Calculated properties

- O19 Rb2 Si8 Zn2 (No. 5): r2SCAN meta-GGA conduction-band effective mass at 3° from the a axis 0.50 mₑ, electron effective mass along b 0.51 mₑ, me* (3° from c*) 0.60 mₑ
- P1 Ru1 Sc1 (No. 189): r2SCAN meta-GGA ρ_calc 6.58 g/cm³, formation energy ΔEcp relative to the most competing phases -162 meV/atom, crystal binding energy relative to isolated atoms 5.86 eV atom⁻¹, DOS at the Fermi level 0.30 per eV per atom
- titanium trisulfide (No. 11): r²SCAN with spin–orbit coupling valence-band spin splitting 0.00 meV, valence-band spin-splitting coefficient α 0.00 eV Å, SOC-induced conduction-band spin splitting 0.00 meV, CB spin-splitting coefficient α 0.00 eV Å
- Fr2NbF6 (C2/m): r2SCAN meta-GGA n(Nb 4d) per atom summed over filled states 2.5, occupied Nb 4d band centre relative to the VBM -5.69 eV, n(F 2p) per atom summed over filled states 5.6, occupied F 2p band centre relative to the VBM -6.40 eV
- kesterite-type CZTS, uniaxial strain ε = -2.4% along [110]: HSE06 hybrid DFT unit-cell parameter c 11.03 Å, ρ_calc 4.567 g/cm³, ⟨dNN⟩ 2.335 Å, shortest Zn–neighbor distance in the first coordination shell 2.343 Å, longest center-to-vertex distance in the Zn coordination polyhedron 2.348 Å, strain averaged over the two transverse directions 0.719 %; vs expt.: unstrained Cu2ZnSnS4 (kesterite, I-4): a = 5.433, c = 10.837 Å (298 K, powder XRD), density = 4.6 g/cm³ (X-ray density from cell and atomic weights, approximate)
- As1 C1 V3 (No. 63), compare: mixture: DFT-LDA LDA equilibrium volume 11.44 Å³/atom, LDA-calculated formation enthalpy ΔHf at 0 K -0.608 eV atom⁻¹; vs expt.: volume = 12.21 Å³/atom (diffraction)
- Hg3 Y1 (No. 194): r2SCAN meta-GGA EFG tensor eigenvalue Vzz for Y 1.40 ×10²¹ V/m², η of the EFG at Y 0.00
- Hf5S8 (R-3m): r2SCAN meta-GGA ⟨q_Bader⟩(Hf) 2.04 e, ⟨q_Bader⟩(S) -1.27 e
- Cl6 Cu1 Mn1 Tl2 (No. 87): r²SCAN+U E_hull 11 meV/atom, ρ_calc 5.04 g/cm³, formation energy E_f calculated with spin–orbit coupling (SOC) -1.157 eV atom⁻¹
- Al1 Be1 Ga1 Te4 (No. 82), (001)-plane biaxial strain: +1.6%: HISS+SOC lowest q = 0 optical phonon frequency ν_opt (minus sign if imaginary) 75.80 cm-1
- Ba8 O24 Ta7 (No. 156): r2SCAN meta-GGA shear modulus 61.9 GPa, elastic modulus (E) 160 GPa, Poisson's ratio 0.29, ρ_calc 8.10 g/cm³, bulk modulus B 130 GPa, AU 0.25
- Cs1 K1 S1 (No. 131): PBEsol+D3(BJ) ΔHf -1.16 eV atom⁻¹